DFT results

Within r2SCAN, Ga9Pt2Y3 (Immm) (remark: has imaginary modes) is found to have a largest imaginary phonon frequency of -38 cm⁻¹ and a phonon cutoff frequency of 256 cm⁻¹. Within a hybrid's calculation of manganese's light (HSE06 ΔSCF on r2SCAN+U's structure, scaled to measurement), TiAl2Ca3Si3O13F2 (P-1) is found to have a Mn²⁺ emission energy of 1.993 eV. Within r2SCAN, Sr8PdPt2 (C2/m) (remark: metallic, and in good metals electrons carry most of the heat) is found to have a ratio of bulk to shear moduli (K/G) of 1.96, a longitudinal sound velocity of 3.01 km/s, a transverse wave speed cT of 1.66 km/s, a vm of 1.85 km/s, a ΘD of 161 K and a minimum lattice thermal conductivity of 0.30 W/(m K). Zn7Ir (Fm-3m) was studied in SevenNet-l3i5 (machine-learned potential), where its bulk modulus B0 equals 106 GPa. AuCo4Zr (F-43m) was studied in r2SCAN, where its Fermi-level density of states g(EF) in the presence of SOC equals 0.97 per eV per atom. The (101) surface of Y5Pd4In (P4/mmm) (13.7 Å film) was studied in HSE06, where its electron work function equals 3.65 eV. In experiments on TiNa2Si4O11 (I4/m), the refractive index is 1.612 (narsarsukite, at 589 nm, tetragonal). narsarsukite (TiNa2Si4O11) was studied in r2SCAN (remark: has imaginary modes), where its ε∞ equals 2.94, its RI equals 1.72, its double refraction equals 0.199, its reflectance in the transparent region below the gap equals 0.069, its αel equals 21.1 Å³ per formula unit and its highest polar LO phonon frequency equals 1169 cm⁻¹. Within r2SCAN, AuAgBa2 (Pmc2_1) is found to have a silver electric field gradient (Vzz) of 6.00 ×10²¹ V/m² and a quadrupole asymmetry parameter for silver of 0.79. Within r2SCAN+rVV10, Ni(IO3)2·4H2O (P2_1/c) is found to have a net spin moment of 0.10 μB per atom. Within r2SCAN, InPt3Mg2Y3 (Amm2) is found to have an elastic shear modulus of 30.4 GPa, a modulus of elasticity in tension of 82.5 GPa, a Poisson's ratio ν of 0.36, a density of 8.75 g cm⁻³, a K of 97.2 GPa and a universal anisotropic index of 0.50. A neutral O interstitial in MgSc2GeO6 (R3) (40-atom cell) was studied in PBEsol, where its calculated width of the largest electronic gap close to EF equals 4.054 eV and its calculated HOMO-LUMO energy gap ΔEHL equals 4.054 eV. Ca2Pd3Sb (R-3m) was studied in r2SCAN, where its Fermi-level density of states g(EF) in the presence of SOC equals 0.41 per eV per atom. AlNiPdZr (F-43m) was studied in PBEsol (remark: without LO-TO splitting), where its highest-frequency Γ mode without LO–TO splitting equals 263 cm⁻¹. Within r2SCAN+rVV10, HgMgTe2 (P-4m2) (temperature: 300 K) is found to have a κph ∥ a of 1.3 W/(m K), a phonon thermal conductivity along b of 1.3 W/(m K) and a lattice thermal conductivity along [001] of 0.95 W/(m K). Within r2SCAN+rVV10 with HSE06 band edges, a gallium-on-indium antisite in GaIn2BiS6 (P2_1/m) (on the 2e position, fractional coordinates 0.24, 0.25, 0.78) is found to have a no. of unpaired electrons for defect charge +1 of 1, a no. of unpaired electrons for defect charge 0 of 0.00 and a no. of unpaired electrons for defect charge -1 of 1. Zn6Ba5 (Cmmm) was studied in r2SCAN, where its average Ba Bader charge equals 1.02 e and its average Zn Bader charge equals -0.85 e.